DFT results

At the DFT-r2SCAN level, Ni3Ti-type Pt₃Ti shows a calculated density of 17.44 g/cm³, a decomposition energy (negative if stable) of -65 meV per atom, an atomization energy per atom of 6.35 eV atom⁻¹ and a DOS(EF) of 0.24 per eV per atom.

According to DFT-r2SCAN, CuLi₃O₂ (P4₂/mcm) has a calculated density of 3.50 g/cm³, a decomposition energy (negative if stable) of 29 meV per atom and an atomization energy per atom of 4.00 eV atom⁻¹.

At the r2SCAN+rVV10 level, PtIBr (P-1) shows a calculated density of 7.24 g/cm³, a decomposition energy (negative if stable) of 69 meV per atom and an atomization energy per atom of 3.18 eV atom⁻¹.

According to DFT-r2SCAN, CTa (P6₃/mmc) has a calculated density of 14.44 g/cm³, a decomposition energy (negative if stable) of 18 meV per atom, an atomization energy per atom of 8.45 eV atom⁻¹ and a DOS(EF) of 0.33 per eV per atom. In the lab, CTa (B1, Fm-3m) shows a cohesive energy of 1635 kJ/mol. In the lab, CTa (face-centred cubic, Fm-3m) shows a density of 14.3 g/cm³.

According to DFT-r2SCAN, C15 Ni₂Y has a calculated density of 7.59 g/cm³, a decomposition energy (negative if stable) of 5 meV per atom, an atomization energy per atom of 4.84 eV atom⁻¹ and a DOS(EF) of 0.39 per eV per atom.

According to DFT-r2SCAN, AlLa₂O₆Sc (R32) has a calculated density of 6.11 g/cm³, a decomposition energy (negative if stable) of 37 meV per atom and an atomization energy per atom of 6.94 eV atom⁻¹.

According to DFT-r2SCAN, Cl₄H₂Zn₃ (C222) has a calculated density of 2.86 g/cm³, a decomposition energy (negative if stable) of 36 meV per atom and an atomization energy per atom of 2.47 eV atom⁻¹.

According to r2SCAN+rVV10, Cs5SeI3 (P63cm) has a calculated density of 4.01 g/cm³ and an atomization energy per atom of 2.77 eV atom⁻¹.

According to DFT-r2SCAN, MnNNi₃ (Pm3̄m) has a calculated density of 7.66 g/cm³, an atomization energy per atom of 4.54 eV atom⁻¹ and a DOS(EF) of 0.728 per eV per atom.

According to r2SCAN+rVV10, O₅Pb₃Si (P1) has a calculated density of 8.44 g/cm³, a decomposition energy (negative if stable) of 2 meV per atom and an atomization energy per atom of 5.06 eV atom⁻¹.

At the r2SCAN+rVV10 level, Hf4TaNb3O18 (P1) shows a calculated density of 9.15 g/cm³ and a decomposition energy (negative if stable) of -8 meV per atom.

At the DFT-r2SCAN level, ordered CaHf₀.₅Zr₀.₅Sb (P4̄m2) shows a calculated density of 6.20 g/cm³, a decomposition energy (negative if stable) of 50 meV per atom, an atomization energy per atom of 4.41 eV atom⁻¹ and a DOS(EF) of 0.28 per eV per atom.

At the r2SCAN+rVV10 level, vacancy-ordered double perovskite Br₆Cs₂Pt (Fm3̄m) shows a calculated density of 5.26 g/cm³, a decomposition energy (negative if stable) of -143 meV per atom and an atomization energy per atom of 3.08 eV atom⁻¹.

At the DFT-PBE level, half-Heusler BiNiZr shows a calculated density of 9.59 g/cm³, a decomposition energy (negative if stable) of 73 meV per atom, an atomization energy per atom of 4.82 eV atom⁻¹ and a DOS(EF) of 0.71 per eV per atom.

According to DFT-r2SCAN, H₆LiNiRb₂ (P3̄m1) has a calculated density of 2.83 g/cm³, a decomposition energy (negative if stable) of 22 meV per atom, an atomization energy per atom of 2.45 eV atom⁻¹ and a DOS(EF) of 0.22 per eV per atom.

At the r2SCAN+rVV10 level, NaCl-type LaSe shows a calculated density of 6.44 g/cm³, an atomization energy per atom of 5.74 eV atom⁻¹ and a DOS(EF) of 0.62 per eV per atom. As measured, LaSe (Fm-3m) has a cohesive energy of 1062 kJ/mol (extrapolated to 0 K from high temperature, Knudsen effusion mass spectrometry).

According to DFT-r2SCAN, C₄MnN₄Pt₂Sr (C2/m) has a calculated density of 5.34 g/cm³, a decomposition energy (negative if stable) of 365 meV per atom, an atomization energy per atom of 5.61 eV atom⁻¹ and a DOS(EF) of 0.16 per eV per atom.

According to DFT-r2SCAN, Be₃Eu₄F₂Si₃ (R3m) has a calculated density of 5.58 g/cm³, a decomposition energy (negative if stable) of 36 meV per atom, an atomization energy per atom of 4.34 eV atom⁻¹ and a DOS(EF) of 0.62 per eV per atom.

At the r2SCANh level, Ba2CoRuO6 (P63mc) shows a calculated density of 6.73 g/cm³.

At the DFT-PBEsol level, CMgN₂ (R3̄m) shows a calculated density of 2.467 g/cm³, an average nearest-neighbor distance of 1.471 angstrom, a lattice constant a of 3.255 angstrom, a cell length c of 14.15 angstrom and a mean Mg-site bond distance (CN = 6) of 2.192 angstrom. When CMgN2 (R-3m) is measured, a = 3.273, c = 14.128 Å (powder X-ray diffraction).

At the DFT (LDA) level, MgZn2-type LuOs₂ shows a calculated density of 18.45 g/cm³ and a DOS(EF) of 0.98 per eV per atom.

At the DFT-r2SCAN level, AuBaGe (P6₃/mmc) shows a calculated density of 7.98 g/cm³, a decomposition energy (negative if stable) of 35 meV per atom, an atomization energy per atom of 3.84 eV atom⁻¹ and a DOS(EF) of 0.77 per eV per atom.

According to DFT-r2SCAN, CuF₆Nb (R3̄) has a calculated density of 4.10 g/cm³, a decomposition energy (negative if stable) of 24 meV per atom and an atomization energy per atom of 4.77 eV atom⁻¹.

According to DFT-r2SCAN, AlC₄Mo₄V (P3m1) has a calculated density of 7.52 g/cm³, a decomposition energy (negative if stable) of 131 meV per atom, an atomization energy per atom of 6.28 eV atom⁻¹ and a DOS(EF) of 0.58 per eV per atom.

At the r2SCAN+rVV10 level, Ag₄BaCsTe₄ (P4/mmm) shows a calculated density of 6.67 g/cm³, a decomposition energy (negative if stable) of 36 meV per atom, an atomization energy per atom of 3.26 eV atom⁻¹ and a DOS(EF) of 0.52 per eV per atom.

According to DFT-r2SCAN, Be₃Ge₄Sc₄ (C2/m) has a calculated density of 4.68 g/cm³, a decomposition energy (negative if stable) of 116 meV per atom, an atomization energy per atom of 4.50 eV atom⁻¹ and a DOS(EF) of 0.44 per eV per atom.

At the r2SCAN+rVV10 level, cotunnite-type Br₂Pb shows a calculated density of 6.73 g/cm³, a decomposition energy (negative if stable) of -393 meV per atom and an atomization energy per atom of 3.08 eV atom⁻¹. Experiment gives it a density of 6.676 g/cm³ (273 K) and a cohesive energy of 166.3 kcal/mol.

According to r2SCAN+rVV10, Cl₅Na₄Tl (Cmcm) has a calculated density of 3.34 g/cm³ and an atomization energy per atom of 3.28 eV atom⁻¹.

According to DFT-PBE, O₆Se₂Si (P2₁/c) has a calculated density of 4.06 g/cm³, a decomposition energy (negative if stable) of 86 meV per atom and an atomization energy per atom of 4.47 eV atom⁻¹.

According to DFT-r2SCAN, Au₂CdH₂Sm₂ (P4/mbm) has a calculated density of 10.55 g/cm³ and a DOS(EF) of 0.515 per eV per atom.

According to DFT-r2SCAN, Ag₂Cl₅Pd (P1̄) has a calculated density of 4.22 g/cm³, a decomposition energy (negative if stable) of 15 meV per atom and an atomization energy per atom of 2.67 eV atom⁻¹.

According to DFT-r2SCAN, LaO₆TaTi (P312) has a calculated density of 6.32 g/cm³, a decomposition energy (negative if stable) of 21 meV per atom and an atomization energy per atom of 7.19 eV atom⁻¹.